We ran r2SCAN+rVV10 on C₁₀H₁₂CoN₂O₆S in C2/c and found that its theoretical minimum vertical gap between the valence and conduction bands is 1.92 eV.

We ran r2SCAN+U on potassium manganese uranium oxide (K₂MnU₃O₁₁) in R-3c (at 300 K) and found that its a-axis phonon thermal conductivity κph is 2.2 W/mK, its lattice thermal conductivity along the b axis is 2.2 W/mK and its κL along c is 2.0 W/mK.

We ran HSE06+BSE on zinc tin fluoride (ZnSnF₆) in R-3 and found that its binding energy of the first direct exciton is 1.396 eV and its index of refraction n at a wavelength of 589 nm accounting for electron-hole attraction is 1.509.

When lithium palladium boride (Li₂Pd₃B) in P4₃32 is calculated with r2SCAN+D3, the heat of formation is -0.45 eV/atom.

When SrPtAl intermetallic in Pbcm is calculated with r2SCAN, the average Bader volume of Sr is 20.1 Å^3, the average Bader volume of Pt is 37.1 Å^3 and the average Bader volume of Al is 11.5 Å^3.

When lithium tantalum nitride (Li₂Ta₃N₅) in C2/m is calculated with r2SCAN, the minimum interatomic distance is 2.060 Å.

We ran r2SCAN on Sc3As2S in Immm and found that its ħω_max is 35 meV.

When Na3Np2TcN6 in C2/m is calculated with r2SCAN, the minimum neptunium–nitrogen bond distance d_min is 2.12 Å, the minimum technetium–nitrogen bond distance d_min is 2.12 Å and the minimum sodium–nitrogen bond distance d_min is 2.52 Å.

We ran LDA on Nb₅MnAu₄ intermetallic in P4/mmm and found that its density of states N(E) averaged over approximately EF ± 0.2 eV is 0.953 states/eV per atom.

When HfZrCN in Pmn2₁ is calculated with r2SCAN, the bulk resistivity at room temperature is 19.3 μΩ-cm.

We ran r2SCAN+U on CsMoP₂O₇ in P2₁/c and found that its elastic tensor component C11 is 88.9 GPa, its elastic tensor component C12 is 46.1 GPa, its elastic tensor component C13 is 28.1 GPa, its elastic tensor component C22 is 107 GPa, its elastic tensor component C23 is 25.2 GPa and its elastic tensor component C33 is 153 GPa.

We ran r2SCAN on GaAsO₄(110) in C222₁ (5.0 Å film) and found that its surface ionization potential is 8.76 eV.

When potassium neptunium sulfide (K₄NpS₅) in I4/m is calculated with r2SCAN+rVV10, the energy above the ground-state hull is 121 meV per atom, the E_coh per atom is 3.79 eV/atom, the ρ is 3.30 g cm⁻³ and the SOC-corrected formation energy is -1.399 eV/atom.

We ran r2SCAN on the point defect Teᵢ⁰ in barium tin telluride (BaSn₂Te₃) in Pmc2₁ (24-atom cell) and found that its largest displacement magnitude among host-lattice atoms is 1.556 Å.

We ran r2SCAN on yttrium tantalum oxide (YTa₃O₉) in P1 and found that its atomic volume is 13.6 Å^3/atom.

We ran r2SCAN on the point defect Sn_{In} in amorphous InGaZnO₄ (mean over sites) (remark: the same calculation in HSE06 failed its lab check; a learned potential made the glass; only 2 of 6 sites gave a value) and found that its (1+/0) charge transition level above the VBM is 2.53 eV and its (0/1-) charge transition level above the VBM is 1.58 eV.

We ran r2SCAN on Hf2MnCo5B2 in P4/mbm and found that its orbital-resolved DOS at EF for Hf 5d (eV⁻¹ per Hf atom) is 0.28, its orbital-resolved DOS at EF for Mn 3d (eV⁻¹ per Mn atom) is 0.11, its orbital-resolved DOS at EF for Co 3d (eV⁻¹ per Co atom) is 0.28 and its orbital-resolved DOS at EF for B 2p (eV⁻¹ per B atom) is 0.092.

Measurements on LaAuO3 (Pbcm) find a volume of 15.02 Å³/atom (diffraction). When lanthanum gold oxide (LaAuO₃) in Pnma is calculated with HSE06, the atomic volume is 14.9 Å^3/atom.

We ran r2SCAN with HSE06 band edges on the point defect Oᵢ in yttrium tungsten oxide (Y₂WO₆) in P2₁2₁2₁ (in the growth that favours it most) and found that its midgap formation energy is 2.26 eV.

When Ga2AlAsTe2S in Cm is calculated with vdW-DF-cx (remark: doubtful: it includes the strain energy of another functional's geometry), the alloy formation enthalpy from the Cm parent compounds Ga₂AlAsTe₃ and Ga₂AlAsS₃ is -10.80 meV per atom.

When barium nickel iridium silicide (BaNiIrSi₂) in I-4m2 is calculated with r2SCAN, the Ni quadrupolar coupling constant CQ (absolute value) is 2.71 MHz, the highest zero-field quadrupole resonance frequency of the Ni nuclei is 1.35 MHz and the electric field gradient (EFG) Vzz at silicon nuclei is -1.65 ×10²¹ V/m².

When Yb2Ti(BO3)2 in C2/m is calculated with r2SCAN+U, the conduction-band effective mass at 22° from the normal to the (001) plane is 0.80 m_0, the conduction-band effective mass at 2° from [10−1] is 1.1 m_0 and the b-axis electron effective mass is 2.2 m_0.

We ran r2SCAN on AgIn₂ intermetallic in Fm-3m (on the lattice of CuIn2) and found that its average nearest-neighbor distance is 2.728 Å and its mean Ag-site bond distance (CN = 8) is 2.728 Å.

When Cr2ZrSe4 in C2/m is calculated with r2SCAN, the elastic tensor component C46 is 7.7 GPa.

We ran r2SCAN+rVV10 on SrCeP2 in R-3m and found that its splitting of the top two valence bands is 0.00 eV.

When K3Mn2USe6 in C2/m is calculated with r2SCAN+rVV10, the minimum manganese–selenium bond distance d_min is 2.75 Å, the minimum uranium–selenium bond distance d_min is 2.77 Å and the minimum potassium–selenium bond distance d_min is 3.23 Å.

We ran r2SCAN on Co₂Ni₃Rh intermetallic in C2/m and found that its ρλ along the worst axis is 11.7 ×10⁻¹⁶ Ω m² and its transport spin polarization Pt is 54 %.

When SmMnO3 in Pnma is calculated with r2SCAN+U, the valence band edge splitting ΔEv between spin channels is 1.72 eV and the absolute difference between majority- and minority-spin CBM energies is 1.97 eV.

When Ba₂SbO₂SI in P2₁/m is calculated with r2SCAN+rVV10 shifted to the HSE06 gap, the n(589 nm) at 32° from the a axis is 2.08, the refractive index along the b axis at 589 nm is 2.15 and the n at 589 nm along the indicatrix axis 35° from the crystallographic c axis is 2.31.

We ran r2SCAN+rVV10 with HSE06 band edges on MgF₂(101)/MoSe₂(0001) and found that its valence band discontinuity ΔEv (positive if higher in MgF₂) is -5.22 eV and its conduction band discontinuity ΔEc (positive if higher in MgF₂) is 3.01 eV.

Experimentally, RbI (Fm-3m) has a bulk modulus of 10.6 GPa (rocksalt, 293 K). When rock-salt RbI in Fm-3m is calculated with r2SCAN+rVV10, the bulk modulus is 13 GPa.

We ran r2SCANh on potassium manganese sulfide (KMnS₂) in P-1 and found that its atomic volume is 26.1 Å^3/atom.